First-principles data

TiN(001)/LiTaO3(10−10) | r²SCAN+rVV10 | metal–substrate distance 1.80 angstrom
Ga4SnSb2Se (I-42m) | r²SCAN+rVV10 | m* of holes parallel to the (001) plane 0.40 m_0 | m*h,∥c 0.24 m_0
V2O5 (vanadia) (P-1), under uniaxial strain of +2% in the [100] direction | rVV10 (remark: without LO-TO splitting) | highest optical phonon frequency at Γ 984 cm⁻¹ [lab value: unstrained V2O5 (layered V2O5 (PDF 41-1426), Pmmn): highest zone-centre phonon 996 cm⁻¹ (powder, operando Raman spectroscopy)]
InSiO3 (P-31m) | r²SCAN | In root mean square displacement (1D RMSD) at 298 K 0.069 angstrom | Si root mean square displacement (1D RMSD) at 298 K 0.062 angstrom | O root mean square displacement (1D RMSD) at 298 K 0.073 angstrom
CaV2O6 (calcium metavanadate) (C2/m), Si-for-vanadium substitution | r²SCAN with HSE06 band edges (remark: further charges may be stable) | FWHM at room temperature of the luminescence from electron capture by a centre of charge 0 0.69 eV
Ba3NiO4 (R-3c) | r²SCAN | formation energy from the elements -2.37 eV atom⁻¹
RbSO2H (C2/m), N-for-O substitution (site 2 of 3), 1 out of 16 | mBEEF | total magnetization of the cell 1 μB | largest atomic spin magnetic moment 0.507 μB
BiBO3 (bismuth orthoborate) (P21/c) | r²SCAN | main component Vzz of the EFG tensor at Bi -34.9 ×10²¹ V/m² | asymmetry parameter η of the Bi EFG tensor 0.14 | magnitude of the Bi quadrupole coupling constant 356 MHz | highest Bi NQR frequency 59.2 MHz | main component Vzz of the EFG tensor at B 3.10 ×10²¹ V/m² | asymmetry parameter η of the B EFG tensor 0.03
Au3GaSb (P21/m) | r²SCAN | spectral width of the indefinite-permittivity range 0.00 eV | avg. Im ε_inter for λ from 800 to 2500 nm 36
HfZr2Pd9 (P4/mmm) | r²SCAN | N_5d(EF) of Hf in states/(eV·Hf atom) 0.32 | N_4d(EF) of Zr in states/(eV·Zr atom) 0.67 | N_4d(EF) of Pd in states/(eV·Pd atom) 0.052
La6Co13Sb (I4/mcm) | r²SCAN | volume per atom 18.9 Å3/atom
HfTe5 (P21/m) | vdW-DF3-opt2 | volume per atom 36.4 Å3/atom [lab value: HfTe5 (Cmcm): volume 32.95 Å³/atom (diffraction)]
V5Se4 (C2/m) | r²SCAN | lattice vibrational free energy at 50 K 35 meV per atom | lattice vibrational free energy at 100 K 32 meV per atom | lattice vibrational free energy at 200 K 17 meV per atom | lattice vibrational free energy at 298 K -10 meV per atom | lattice vibrational free energy at 600 K -132 meV per atom | lattice vibrational free energy at 1000 K -354 meV per atom
spinel magnesium scandium selenide, Li-for-Mg substitution, in the growth environment that most promotes this defect | r²SCAN with HSE06 band edges | E_form (EF at midgap) 0.05 eV
Nb5Mo (Cmmm), -3.6% uniaxial strain along [010] | GGA-PBEsol | frequency of the lowest Γ-point optical mode (negative values denote imaginary frequencies) 126.9 cm⁻¹
Mg2AgGa (P4/mmm) | r²SCAN | lightness in the CIE L*a*b* color space 92 | CIE a* 0.00 | CIE b* 11 | CIELAB chroma 11
TaW3Mo4 (Immm) | PET-OMat-S (machine-learned potential) | volume per atom 16.2 Å3/atom
(Al2O3)0.695(SiO2)0.305 glass | r²SCAN+rVV10 (remark: a learned potential made the glass) | electronic dielectric constant 2.71 | ε(0) 8.25
Lu2V2O7 (P1) | r²SCAN+U and HSE06 (remark: signs depend on the cell's orientation) | piezoelectric stress coefficient e11 -0.15 C/m2 | piezoelectric stress coefficient e12 -0.18 C/m2 | piezoelectric stress coefficient e13 0.40 C/m2 | piezoelectric stress coefficient e14 -0.14 C/m2 | piezoelectric stress coefficient e15 -0.29 C/m2 | piezoelectric stress coefficient e16 0.26 C/m2
Ti6Sn7O26 (P21) | HSE06, on the structure from r²SCAN | electronic contribution to the relative permittivity at the HSE06 level 4.63
Ca6Al2Sb (Immm) | r²SCAN | 3p-projected electron count per Al site in the occupied bands 3.3 | occupied Al 3p band center relative to the Fermi level -1.36 eV | 5s-projected electron count per Sb site in the occupied bands 1.8 | occupied Sb 5s band center relative to the Fermi level -9.35 eV | 5p-projected electron count per Sb site in the occupied bands 4.8 | occupied Sb 5p band center relative to the Fermi level -2.49 eV
LaSrO2Br (I4mm) | GGA-PBEsol (remark: doubtful) | hole conductivity effective mass (directional harmonic mean) 2.686 m_0
Co3Ni (Pm-3m) | r²SCAN | average partial charge on cobalt by Bader partitioning 0.08 e | average partial charge on nickel by Bader partitioning -0.23 e
VW2Al (P42/mmc) | r²SCAN | small-sphere absorption in water over the 400–700 nm range 9.5 μm²/μm³ | small-sphere absorption in water over the 700–1350 nm range 3.3 μm²/μm³
Ba3CuNb2O9 (C2/m) | r²SCAN+U | energy above the convex hull 0.0 meV per atom | ρ 6.48 g/cm3
Pd14CuAg (Amm2) | r²SCAN | main component Vzz of the EFG tensor at Cu 0.56 ×10²¹ V/m² | asymmetry parameter η of the Cu EFG tensor 0.63 | magnitude of the Cu quadrupole coupling constant 3.00 MHz | highest Cu NQR frequency 1.60 MHz | main component Vzz of the EFG tensor at Ag 2.15 ×10²¹ V/m² | asymmetry parameter η of the Ag EFG tensor 0.34
Fr2MnSe2 (Ibam) | r²SCAN+rVV10 shifted to the HSE06 gap | n (E ∥ a, λ = 589 nm) 2.18 | index of refraction along b at a wavelength of 589 nm 2.18 | refractive index for 589 nm light polarised parallel to the c-axis 2.31
Ba2La3Si3O12F (P63/m) | r²SCAN | shortest Si–O distance 1.62 angstrom | shortest La–O distance 2.37 angstrom | shortest La–F distance 2.52 angstrom | shortest Ba–O distance 2.67 angstrom
Fd-3m Gd2Ti2O7(110) on a Fm-3m PbS(110) substrate | r²SCAN+rVV10 with HSE06 band edges (remark: 4f levels left out) | band offset VBM(film) − VBM(substrate) -3.88 eV
GeSe/SnS vdW heterojunction | HSE06 with r²SCAN's spin-orbit shift | computed energy gap of the bottom layer 2.13 eV | computed energy gap of the top layer 1.82 eV
Hf6CoSi2 (P-62m) | r²SCAN | D(EF) with spin-orbit interaction 0.81 per eV per atom | binding energy per atom relative to free atoms (SOC included) 6.10 eV atom⁻¹
TaW5 (C2/m) | r²SCAN | bulk modulus B 300 GPa